According to DFT-r2SCAN, monoclinic Cs₂Cu₃TiF₁₂ in P2₁/c has a √⟨u²⟩ per Cartesian component for Cs at 0 K of 0.053 angstrom, a √⟨u²⟩ per Cartesian component for Cu at 0 K of 0.044 angstrom, a √⟨u²⟩ per Cartesian component for Ti at 0 K of 0.045 angstrom and a √⟨u²⟩ per Cartesian component for F at 0 K of 0.072 angstrom.

According to r2SCAN+rVV10, monoclinic Na₃Ce₂VSe₆ in C2/m has a m(Ce) of 0.70 Bohr magnetons and a m(V) of 2.40 Bohr magnetons.

At the DFT-r2SCAN level, TaRhZn in P63/mmc shows an interband part of Im ε(ω) at a photon energy of 3 eV of 19 and an interband part of Im ε(ω) at a photon energy of 5 eV of 9.5.

At the DFT-HSE06 level, orthorhombic Cd₃Hg₂S₄Te in Imm2 shows an electron band mass of 0.10 m_0.

At the DFT-r2SCAN level, tetragonal Sr₂IrGa₇ in P-4m2 shows a reflectivity at 450 nm of 56 %, a reflectivity at 550 nm of 61 %, a reflectivity at 633 nm of 59 % and a reflectivity at 650 nm of 58 %.

At the r2SCAN+rVV10 level, orthorhombic TlSrIn₂Br₅ in Cmc2₁ shows a calculated VBM–CBM gap of 2.26 eV.

In the lab, Si2N2O (Cmc21) shows a volume of 11.76 Å³/atom (diffraction). At the DFT-PBEsol level, sinoite (Si₂N₂O) shows a volume per atom of 12.0 Å^3/atom.

At the DFT-r2SCAN level, Y3IrIn5 in P-62m shows an Y 4d partial density of states at the Fermi level per eV per Y atom of 0.44, an Ir 5d partial density of states at the Fermi level per eV per Ir atom of 0.23, an In 5s partial density of states at the Fermi level per eV per In atom of 0.023 and an In 5p partial density of states at the Fermi level per eV per In atom of 0.22.

At the DFT-r2SCAN level, monoclinic Zr₄Co₃Si in Pm shows a density of electronic states at ε_F of 0.58 per eV per atom.

At the DFT-r2SCAN level, lacunar spinel AlV₄S₈ in F-43m shows a volumetric mass density of 3.54 g/cm^3, an energy above the lowest-energy combination of other phases of -7 meV atom⁻¹, a cohesion energy of 4.74 eV per atom and a density of states at the Fermi level of 0.22 per eV per atom.

Measurements on BiSBr (Pnma) find a smallest direct gap of 2.03 eV (film, photothermal deflection spectroscopy). According to evGW0@r2SCAN, monoclinic BiSBr in P2₁/m has a calculated direct gap E_g,dir of 3.071 eV.

At the DFT-r2SCAN level, tetragonal LaNi₂Si₂ in P4/nmm shows a Re ε_r at 633 nm wavelength of 0.08 and an absorptive part ε_2 of the complex permittivity for 633 nm light of 13.

According to DFT-PBEsol, tetragonal HfPt₂Si₂ in I4/mmm has a formation energy of -0.78 eV per atom.

At the DFT-r2SCAN level, LaTiSbO6 in Pna21 shows a La 5d PDOS per atom integrated over occupied states of 1.1, a normalized first moment of the occupied La 5d projected density of states about the VBM of -2.52 eV, a La 4f PDOS per atom integrated over occupied states of 0.2, a normalized first moment of the occupied La 4f projected density of states about the VBM of -1.55 eV, a Ti 3d PDOS per atom integrated over occupied states of 1.9 and a normalized first moment of the occupied Ti 3d projected density of states about the VBM of -2.83 eV.

According to r2SCAN+rVV10, Na3AcBi2Se6 in C2/m has a m_e*[010] of 0.43 m_0, a conduction-band effective mass at 6° from the a axis of 0.53 m_0 and a m_e* (6° from c*) of 4.0 m_0.

According to r2SCAN+U, rhombohedral Co₂Ti₃O₈ in R-3m has a bulk modulus K of 152 GPa.

According to DFT-r2SCAN, monoclinic Ca₃Ir₂C in C2/c has a density of electronic states at ε_F of 0.53 per eV per atom.

At the DFT-r2SCAN level, Cl on O's site next to In on Zn's site in wurtzite ZnO in P63mc shows a ΔE relative to the closest pair (lowest found, q = +2, d = 3.23 Å) of -0.39 eV, a ΔE relative to the closest pair (lowest found, q = +2, d = 3.79 Å) of -0.39 eV and a ΔE relative to the closest pair (lowest found, q = +2, d = 4.57 Å) of -0.38 eV.

According to DFT-r2SCAN, rhombohedral Ti₃Nb₃Si₂ in R32 has a 11 component of the elastic stiffness tensor in Voigt notation of 241 GPa, a 12 component of the elastic stiffness tensor in Voigt notation of 113 GPa, a 13 component of the elastic stiffness tensor in Voigt notation of 127 GPa, a 33 component of the elastic stiffness tensor in Voigt notation of 226 GPa, a 44 component of the elastic stiffness tensor in Voigt notation of 77.2 GPa and a 14 component of the elastic stiffness tensor in Voigt notation of 9.8 GPa.

According to r2SCAN+rVV10 shifted to the HSE06 gap, orthorhombic Bi₂CuSbSe₅ in Cmc2₁ has a calculated absorption edge offset above E_g of 0.12 eV, a direct absorption onset at α = 10 μm⁻¹ of 1.49 eV, an absorption coefficient at 589 nm from direct transitions of 43 per μm and an ideal solar conversion efficiency of a 0.5 micron thick PV cell without phonon-assisted absorption of 19.5 %.

According to r2SCAN+rVV10, tetragonal NH₄InCl₄ in I4₁/a has a band gap pressure coefficient of 22.3 meV/GPa, a calculated band-gap deformation potential dE_g/d ln V of -0.37 eV, a calculated derivative of the smallest direct gap with respect to ln V of -0.37 eV and an incompressibility K of 16.7 GPa.

At the DFT-r2SCAN level, alpha-MnAs in P6₃/mmc shows a worst-axis ρ_0λ of 14.2 ×10⁻¹⁶ Ω m² and a spin polarization P of the electric current of 52 %.

At the DFT-r2SCAN level, rhombohedral LaNi₂Si in R-3m shows a width of the photon-energy range with indefinite permittivity of 0.00 eV, a C* (CIE L*C*h) of 7, a CIE L* of 79, a red–green coordinate a* of 3, a b* component in CIE L*a*b* color space of 7 and a smallest principal value of ħω_p of 3.20 eV.

At the r2SCAN+rVV10 level, monoclinic C₄H₃KN₂O₄ in C2/c shows a bulk modulus K of 17 GPa.